Simulation summary

## KBiO2 (C2/c)
DD-RSH-CAM with spin-orbit coupling results
calculated DD-RSH-CAM minimum direct gap minus fundamental gap: 0.00 eV

## ordered Cd0.5Hg0.5S (P3m1, No. 156)
LAK results
volume: 27.2 Å^3/atom

## C2 Mg1 O6 Yb1 (R-3, No. 148), compare: mixture
PBEsol against the same mixture results
PBEsol energy relative to the mixture of competing phases: -14 meV per atom

## Sb1 Se2 Tl1 (P21/m, No. 11)
r2SCAN+rVV10 results
net spin moment: 0.00 μB per atom

## CsP2 (R-3m), no spin
r2SCAN meta-GGA results
ΔH_f: -0.49 eV atom⁻¹

## ordered Sn0.25Si0.75 (P3m1, No. 156), -1% isotropic strain within the (0001) plane
r2SCAN meta-GGA results
volume: 23.1 Å^3/atom

## half-Heusler LiGaSi
AM05 results
volume: 16.9 Å^3/atom
measured: volume 18.83 Å³/atom (diffraction)

## K2NiF4-type Ba2SnO4
HSE06 hybrid DFT results
calculated band gap: 4.46 eV

## As1 B1 F7 Rb1 (P213, No. 198)
r2SCAN meta-GGA results
calculated band gap: 7.00 eV

## Na1 O6 Pb4 Rb3 (R3, No. 146), compare: mixture
LDA against the same mixture results
LDA energy relative to the mixture of competing phases: 25 meV per atom

## Cu1 Na6 O6 Pd2 (Cmmm, No. 65)
a learned potential, which relaxed it where DFT didn't results
MLFF-relaxed volume: 17.15 Å^3/atom
MLFF formation energy at the MLFF-optimized geometry: -1.180 eV atom⁻¹
distance to the convex hull for the structure optimised solely with a machine-learnt potential: 79 meV per atom

## Ba2BiPaO6 (Fm-3m)
r2SCAN meta-GGA results
crystallographic density D_x: 7.52 g/cm3
E_hull (compound itself excluded from the hull): 64 meV per atom
cohesive energy E_c: 5.89 eV atom⁻¹

## B1 In1 S3 (R-3c, No. 167)
r2SCAN meta-GGA results
net spin moment: 0.00 μB per atom

## Na2SnBi (P4/mmm)
r2SCAN+rVV10, for the best-conducting or the mean polarisation results
ħω_p of the lowest plasmon (most conductive polarisation or polarisation average): 3.60 eV

## LiPt3Zn2H (P4/mmm)
phonons alone in PBEsol, at 300 K results
electronic mean free path ℓ at T = 300 K: 28.9 nm

## Nb3TcH8 (Pm-3m)
r2SCAN meta-GGA results
ΔH_f: -0.20 eV atom⁻¹

## NiAs-type IrSn, +0.8% isotropic strain within the (0001) plane
r2SCAN meta-GGA results
ρ_0λ within the basal plane: 9.967 10⁻¹⁶ Ω m²
ρ_0 × λ (∥ c): 14.36 10⁻¹⁶ Ω m²
total energy per atom referenced to zero strain: 1.912 meV per atom
half-trace of the in-plane stress tensor (compression negative): 1.978 GPa

## As1 F6 K1 (R-3, No. 148)
r2SCAN+rVV10 results
volume: 13.2 Å^3/atom
measured: volume 14.17 Å³/atom (291 K, diffraction)

## GdV2Fe4Ga6 (Immm)
r2SCAN meta-GGA results
maximum magnetic moment on an individual atom: 7.15 Bohr magnetons
μ_0M: 0.15 T
absolute spin polarisation at the Fermi level: 2 %

## Ag1 Al6 Ga1 (P-6m2, No. 187)
phonons alone in PBEsol, at 300 K results
electronic mean free path ℓ at T = 300 K: 12.4 nm

## ordered In0.5Al0.5N (R3m, No. 160), +1.6% isotropic strain within the (0001) plane
DFT (PBEsol) results
effective mass of electrons: 0.12 m_e

## NaSmTiO4 (P4/nmm)
r2SCAN meta-GGA results
ΔH_f: -3.24 eV atom⁻¹

## kalsilite (KAlSiO4) (P63, No. 173)
r2SCAN+rVV10 results
ΔH_f: -3.06 eV atom⁻¹
measured: formation enthalpy -2131.4 kJ/mol (kalsilite, 298.15 K)

## Cl8 Ga2 Ra1 (P422, No. 89)
HSE06 hybrid DFT results
calculated min. direct gap: 5.35 eV